Values from experiment

formula & method & unit cell volume [Å³] \\
\hline
CsNdS2 (R-3m, hexagonal axes, Z = 3) & experiment & 363.8 \\
NiAs (Cmc21, Z = 12, diffraction) & experiment & 342.6 \\
CaMg2 (C14, P63/mmc, Z = 4) & experiment & 340.2 \\
AlTlF4 (P4/mmm, Z = 1, diffraction) & experiment & 85.41 \\